We ran BEEF-vdW on KEuPSe4 (space group No. 11) and found that its unit cell dimension a is 7.043 angstrom, its unit-cell edge length b is 7.084 angstrom, its length of lattice vector c is 9.220 angstrom and its beta is 107.11 degrees. As measured, it has a = 6.847, b = 6.952, c = 9.044 Å (crystal structure refinement, on the paper's own axes).
When Ti2TaIr (space group P4/mmm) is calculated with r²SCAN, the unit cell dimension a is 3.099 angstrom, the length of lattice vector c is 6.694 angstrom, the density is 12.11 g/cm3, the ⟨dNN⟩ is 2.727 angstrom and the separation of the closest pair of atoms is 2.697 angstrom.
When Ga2Se2Te (space group No. 109) (-4.5% biaxial strain in the (110) plane) is calculated with HSE, the unit cell dimension a is 7.323 angstrom, the length of lattice vector c is 10.41 angstrom, the density is 5.072 g/cm3, the ⟨dNN⟩ is 2.435 angstrom, the shortest Se–neighbor distance in the first coordination shell is 2.403 angstrom and the maximum first-shell Se–neighbour separation r_max is 2.473 angstrom. In the lab, unstrained Ga2Se2Te (I41md) shows a = 7.261, c = 10.72 Å (diffraction).
When Cu2InSn (space group No. 59) is calculated with r²SCAN, the unit cell dimension a is 4.117 angstrom, the unit-cell edge length b is 5.031 angstrom, the length of lattice vector c is 7.134 angstrom, the density is 8.106 g/cm3, the ⟨dNN⟩ is 2.592 angstrom and the separation of the closest pair of atoms is 2.498 angstrom.
When V3Ag (space group Pm-3m) (at 7.5 GPa) is calculated with r²SCAN, the unit cell dimension a is 3.805 angstrom, the density is 7.860 g/cm3, the ⟨dNN⟩ is 2.690 angstrom, the shortest V–neighbor distance in the first coordination shell is 2.690 angstrom, the maximum first-shell V–neighbour separation r_max is 2.690 angstrom and the change in cell volume is -3.773 %.
When HfRh (space group Pm-3m) is calculated with HSE, the unit cell dimension a is 3.244 angstrom. In experiments on HfRh (Pm-3m), a = 3.227 Å (CsCl type, X-ray diffraction).
We ran B3LYP on tetragonal BaC2 and found that its unit cell dimension a is 4.443 angstrom and its length of lattice vector c is 7.261 angstrom. Measurements on it find a = 4.4, c = 7.04 Å (CaC2 type).
When Fe3Ni5 (space group No. 166) (+0.8% biaxial strain in the (0001) plane) is calculated with GGA-PBEsol, the unit cell dimension a is 2.487 angstrom, the length of lattice vector c is 48.36 angstrom, the density is 8.862 g/cm3, the ⟨dNN⟩ is 2.466 angstrom, the shortest Ni–neighbor distance in the first coordination shell is 2.461 angstrom and the maximum first-shell Ni–neighbour separation r_max is 2.487 angstrom.
We ran r²SCAN on an Al atom occupying a B lattice site (Al(B)) in In4GaBAs6 (space group No. 1) (1 in 4) and found that its unit cell dimension a is 4.115 angstrom, its unit-cell edge length b is 8.231 angstrom, its length of lattice vector c is 9.361 angstrom, its mean distance between the dopant and its 4 nearest neighbours is 2.550 angstrom and its volume change per atom is 1.340 %.
When Cs2GeCl5Br (space group No. 107) is calculated with HSE, the unit cell dimension a is 7.537 angstrom, the length of lattice vector c is 10.48 angstrom, the density is 3.323 g/cm3, the ⟨dNN⟩ is 2.646 angstrom, the shortest Br–neighbor distance in the first coordination shell is 2.487 angstrom and the maximum first-shell Br–neighbour separation r_max is 2.487 angstrom.
We ran rVV10 on Br substituting for S (site 4 of 5) in Ga8Te3S5 (space group P1) (1 in 10) and found that its unit cell dimension a is 3.898 angstrom, its unit-cell edge length b is 6.743 angstrom, its length of lattice vector c is 16.61 angstrom, its mean distance between the dopant and its 3 nearest neighbours is 2.723 angstrom and its volume change per atom is 1.891 %.
When Pb3SeTe2 (space group P-3m1) is calculated with r²SCAN, the unit cell dimension a is 4.537 angstrom, the length of lattice vector c is 11.11 angstrom, the density is 8.011 g/cm3 and the ⟨dNN⟩ is 3.186 angstrom.
When Ti2Rh4SiGe (space group Cmmm) is calculated with GGA-PBEsol, the unit cell dimension a is 5.546 angstrom, the unit-cell edge length b is 7.091 angstrom, the length of lattice vector c is 5.550 angstrom, the density is 9.253 g/cm3, the ⟨dNN⟩ is 2.639 angstrom and the shortest Si–neighbor distance in the first coordination shell is 2.635 angstrom.
We ran r2SCAN+D3(BJ) on Cu2MoCl6 (space group R-3) (-1.5% biaxial strain in the (0001) plane) and found that its unit cell dimension a is 6.110 angstrom, its length of lattice vector c is 17.51 angstrom, its density is 3.834 g/cm3, its ⟨dNN⟩ is 2.223 angstrom, its shortest Cl–neighbor distance in the first coordination shell is 2.200 angstrom and its maximum first-shell Cl–neighbour separation r_max is 2.404 angstrom.
We ran r²SCAN on CoPtNi2Si4 (space group No. 107) and found that its unit cell dimension a is 3.660 angstrom, its length of lattice vector c is 14.34 angstrom, its density is 8.366 g/cm3, its ⟨dNN⟩ is 2.301 angstrom, its shortest Ni–neighbor distance in the first coordination shell is 2.289 angstrom and its maximum first-shell Ni–neighbour separation r_max is 2.290 angstrom.
We ran BEEF-vdW on CsLu7S11 (space group Cmce) and found that its unit cell dimension a is 15.451 angstrom, its unit-cell edge length b is 13.492 angstrom and its length of lattice vector c is 18.968 angstrom. In experiments on CsLu7S11 (Cmce), a = 15.228, b = 13.357, c = 18.777 Å (293 K, diffraction, on the paper's own axes).
We ran r²SCAN on a N atom occupying a S lattice site (N(S)) in MnNi3S4 (space group No. 215) (1 in 16) and found that its unit cell dimension a is 5.075 angstrom, its mean distance between the dopant and its 4 nearest neighbours is 1.858 angstrom and its volume change per atom is -1.917 %.
When inverse spinel CoFe2O4 (space group No. 74) is calculated with BEEF-vdW, the unit cell dimension a is 5.982 angstrom, the unit-cell edge length b is 5.885 angstrom and the length of lattice vector c is 8.463 angstrom.